DFT results

| crystal | symmetry | case | theory | remark | result | experimental value |
|---|---|---|---|---|---|---|
| Gd₃Sb₅O₁₂ | I4̄3m | gadolinium-155 Mössbauer spectra | r2SCAN | - | isomer shift against a source in SmPd3 (Gd) 0.53 mm/s; quadrupole coupling (Gd) -10.75 mm/s; field gradient Vzz (Gd) -24.4 ×10²¹ V/m²; field gradient's asymmetry (Gd) 0.00 | - |
| CrN | I4₁md | - | r2SCAN | - | elastic constant (C11) 643 GPa; elastic constant (C12) 25.5 GPa; elastic constant (C13) 56.4 GPa; elastic constant (C33) 512 GPa; elastic constant (C44) 182 GPa; elastic constant (C66) 168 GPa | - |
| BaMnNiP2 | I-4m2 | - | HSE06 | - | calculated band gap 0.0 eV | - |
| GaCu₂BSe₄ | I4̄ | - | PBEsol | doubtful | static permittivity 13 | - |
| ordered W₀.₆₂₅Mo₀.₃₇₅ | P4/mmm | - | r2SCAN | - | bulk modulus 303 GPa | - |
| ordered RhGe₀.₅Si₀.₅ | P2₁/m | - | r2SCAN | - | unscreened plasma energy of free electrons 3.04 eV; least unscreened plasma energy over polarisations 1.55 eV; lowest plasmon 20.83 eV; sunlight absorbed by an opaque piece 54 %; daylight through a 10 nm film 22 %; width of hyperbolic range 0.30 eV | - |
| TaTiP | Pnma | - | r2SCAN | - | quadrupole coupling size (Ta) 818 MHz; highest NQR line (Ta) 173 MHz; field gradient Vzz (P) 3.08 ×10²¹ V/m²; field gradient's asymmetry (P) 0.09 | - |
| P-6m2 ZrTe(10-10) on P21/c As2S3(010), fit 2 | - | - | r²SCAN+rVV10 | this method failed a lab check: work of separation | work of separation 0.270 J/m² | - |
| Ba3Pb2(BO3)3Cl | C2221 | - | r²SCAN shifted to the HSE06 gap + SOC | - | refractive index at long wavelengths 1.91; electronic permittivity 3.66; refractive index at 589 nm 1.96; birefringence at long wavelengths 0.014; birefringence at 589 nm 0.014; Abbe number 26 | - |
| HfSiO₄ | I4₁/amd | Znᵢ, at the allowed chemical potentials that minimize its formation energy | r²SCAN with HSE06 band edges | further charges may be stable | formation energy with Fermi level at valence band top (charge +2) -3.85 eV; formation energy with Fermi level at valence band top (charge +1) 1.60 eV; formation energy with Fermi level at valence band top (charge 0) 6.74 eV | - |
| pyrochlore Mn₂Lu₂O₇ | - | under 4 GPa pressure | r2SCAN | - | lattice constant a 9.760 Å; density 8.171 g/cm³; mean distance to the nearest neighbour 1.953 Å; mean distance from the Mn site to its 6 nearest neighbours 1.893 Å | Mn2Lu2O7 (Fd-3m) at ambient pressure: a = 9.815 Å (powder) |
| Au₄Sr₈Ba | C2/m | - | r2SCAN | - | resistivity times mean free path along worst axis 45.8 ×10⁻¹⁶ Ω m²; spin polarisation of current -4 % | - |